Computed values

Pt15CuZn4 (P4/mmm, #123) | DFT-r2SCAN | σ_abs/V for a small spherical nanoparticle in water at λ = 400–700 nm: 15 μm²/μm³ | σ_abs/V for a small spherical nanoparticle in water at λ = 700–1350 nm: 3.2 μm²/μm³
BiMg2ScO6 (R3, #146), electron carriers | r2SCAN with spin–orbit coupling | thermopower at 300 K for a doping level of 1e+18 cm⁻³: -427 uV/K | thermopower at 300 K for a doping level of 1e+19 cm⁻³: -235 uV/K | thermopower at 300 K for a doping level of 1e+20 cm⁻³: -83 uV/K | thermopower at 300 K for a doping level of 1e+21 cm⁻³: -40 uV/K
LaRh2Al9 (P6/mmm, #191) | DFT-r2SCAN | La 5d contribution to N(EF) in states per eV per La atom: 0.83 | La 4f contribution to N(EF) in states per eV per La atom: 0.15 | Rh 4d contribution to N(EF) in states per eV per Rh atom: 0.25 | Al 3p contribution to N(EF) in states per eV per Al atom: 0.10
AgZnInSe3 (Cm) | r2SCAN with spin–orbit coupling (remark: The undoped crystal's own electrons and holes change the coefficient by 10 μV/K or more up to 10¹⁹ per cm³ at 600 K and up to 10¹⁹ at 900 K, and the second set's often at heavier doping and lower temperature too. Those values, of which some even have their sign reversed, hang on the gap, and on giving electrons and holes the same relaxation time. r2SCAN usually makes a gap too narrow. HSE06 gives these bands a gap of 0.93 eV) | undoped Seebeck coefficient along the third-best conducting direction at 300 K: -651 uV/K | undoped Seebeck coefficient along the third-best conducting direction at 600 K: -343 uV/K | undoped Seebeck coefficient along the third-best conducting direction at 900 K: -254 uV/K
Mn3GeO6 (R3, #146) | DFT-HSE06 | calculated band gap Eg: 2.11 eV
Y6Se5S (C2/m, #12) | DFT-r2SCAN | L* value: 79 | colour parameter a*: 0.00 | CIE b*: 34 | chroma in the CIE L*a*b* colour space: 34
Ti5CrRu4 (P4/mmm, #123) | DFT-r2SCAN | bare Drude plasma energy: 4.13 eV | minimum unscreened ħω_p over polarizations: 3.33 eV | energy of the lowest plasmon mode: 10.71 eV | solar absorptance αs (opaque): 44 % | luminous transmittance T_lum for a 10 nm thin film: 11 % | hyperbolic window width: 0.00 eV
Ta2MnRh9 (P4/mmm, #123) | r2SCAN with spin–orbit coupling | spin magnetisation: 0.22 T
Fe(BF4)F(100) surface (C2/c, #15), F termination above F and FeBF | r2SCAN+U | local magnetic moment of the topmost Fe atoms: 3.38 Bohr magnetons
PdCuSn2 (Fm-3m, #225) | DFT (LDA) | volume: 17.7 Å3/atom
CsRb2AuO (P4/mmm) | r2SCAN+rVV10 | threshold photon energy ħω_ib for interband absorption: 0.38 eV | solar absorptance αs (opaque): 88 % | luminous transmittance T_lum for a 10 nm thin film: 91 % | hyperbolic window width: 0.00 eV | absorptive part ε2 of the interband dielectric function averaged from 800 to 2500 nm: 0.96
Fe6GeSi (P4/mmm, #123) | DFT-r2SCAN | interband part of Im ε(ω) at a photon energy of 0.5 eV: 23 | interband part of Im ε(ω) at a photon energy of 0.75 eV: 11 | interband part of Im ε(ω) at a photon energy of 1 eV: 9.1 | interband part of Im ε(ω) at a photon energy of 1.25 eV: 15 | interband part of Im ε(ω) at a photon energy of 1.5 eV: 22 | interband part of Im ε(ω) at a photon energy of 2 eV: 19
CdHg4S2Se3 (I-4m2) | Stillinger-Weber (force field) | volume: 26.8 Å3/atom
CaLaAu2 (Amm2, #38) | DFT-r2SCAN | bare Drude plasma energy: 4.03 eV | minimum unscreened ħω_p over polarizations: 2.68 eV | energy of the lowest plasmon mode: 11.39 eV | Q_LSP (−ε′/ε″) at 633 nm: 0.85 | solar absorptance αs (opaque): 37 % | luminous transmittance T_lum for a 10 nm thin film: 49 %
Th3CoPd2 (P21/m, #11) | DFT-r2SCAN | mean imaginary relative permittivity ε″ due to interband transitions in the 800–2500 nm range: 53.2 | volume-normalized absorption cross-section of a small spherical particle in water, averaged over λ = 700–1350 nm: 4.1 μm² per μm³ | volume-normalized absorption cross-section of a small spherical particle in water, averaged over λ = 400–700 nm: 15.6 μm² per μm³
a-La0.75Mg0.25O1.12N0.17 | r2SCAN+rVV10 (remark: a learned potential made the glass; this method failed its lab check; its conductivities tend to be low) | thermal conductivity at 600 K from Allen-Feldman theory: 0.822 W/(m·K)
La3Cu3Bi4 (I-43d, #220) | r2SCAN+rVV10 and r2SCAN | elastic constant C11: 134 GPa | elastic constant C12: 39.0 GPa | elastic constant C44: 47.2 GPa
GaGeO3 (P-31m, #162), vacancy on the Ga sublattice (V_Ga) | DFT-HSE06 | ε(2−/3−) − Ev: 2.00 eV | Ec − ε(2−/3−): 1.93 eV
C9H11Cl2NO2 (C2/m, #12) | r2SCAN+rVV10 | elastic constant C44: 6.9 GPa | elastic constant C55: 6.2 GPa | elastic constant C66: 2.7 GPa | elastic constant C15: 0.3 GPa | elastic constant C25: 2.1 GPa | elastic constant C35: 4.0 GPa
TaMo4CN4 (P3m1) | WC | calculated band gap Eg: 0.00 eV
Co2As2O7 (cobalt pyroarsenate) (P3, #143) | r2SCAN+U | E_f: -1.31 eV per atom
Li2HgGeS3Se (Cm, #8) | DFT-r2SCAN | calculated lowest direct band-gap energy E_dir: 1.865 eV
pyrochlore gadolinium iridate | DFT-r2SCAN | phonon contribution to the Helmholtz free energy (T = 50 K): 64 meV per atom | phonon contribution to the Helmholtz free energy (T = 100 K): 62 meV per atom | phonon contribution to the Helmholtz free energy (T = 200 K): 52 meV per atom | phonon contribution to the Helmholtz free energy (T = 298 K): 34 meV per atom | phonon contribution to the Helmholtz free energy (T = 600 K): -56 meV per atom | phonon contribution to the Helmholtz free energy (T = 1000 K): -232 meV per atom
Ba2CaCu4O8 (Cmmm, #65) | DFT-r2SCAN | shear modulus of elasticity: 41.8 GPa | Young's modulus: 111 GPa | Poisson ratio (ν): 0.33 | theoretical density: 5.76 g/cm^3 | hydrostatic bulk modulus: 98.7 GPa | universal anisotropy index A^U: 3.4
WMo2Te6 (P-6m2, #187) | r2SCAN+rVV10 | hull distance: 22 meV per atom | cohesive energy (E_coh): 4.16 eV per atom | theoretical density: 7.93 g/cm^3 | DFT+SOC formation energy: -0.205 eV per atom
Zn4OS3 (P-43m, #215) | DFT-r2SCAN | index of refraction: 2.32
cubic perovskite SrTcO3 | PBEsol+DMFT at 600 K | percentage of magnetic-ion-derived states at the poorer edge of the DMFT gap Eg, reported as 0 if Eg is zero or set by a wide band: 70 %
AgMg2InSe4 (I-42m, #121), substitutional N impurity at the Se site (N_Se) | r2SCAN+rVV10 with HSE06 band edges (remark: further charges may be stable) | ε(0/1−) − Ev: 0.65 eV | Ec − ε(0/1−): 1.57 eV
Nb2V2W3 (C2/m, #12) | DFT-r2SCAN | density of states at the Fermi level: 0.77 per eV per atom
GaAs0.5P0.5/In0.0625Al0.875Ga0.0625P on GaP(001) | HSE06 with spin–orbit coupling | conduction band discontinuity ΔEc (positive if higher in In0.0625Al0.875Ga0.0625P): -0.541 eV | valence band discontinuity ΔEv (positive if higher in GaAs0.5P0.5): 0.872 eV | calculated band gap of GaAs0.5P0.5: 1.816 eV | calculated band gap of In0.0625Al0.875Ga0.0625P: 2.146 eV
NbCr3Al2C2 (P3m1, #156) | PET-OMat-S (machine-learned potential) (remark: without LO-TO splitting) | highest Γ-point phonon frequency: 639 cm^-1
MgAu2F8 (C2/m, #12), -1.5% biaxial strain parallel to (001) | HSE06+D3(BJ) | volume: 13.6 Å3/atom [measured: unstrained MgAu2F8 (P21/c): volume = 14.02 Å³/atom (diffraction)]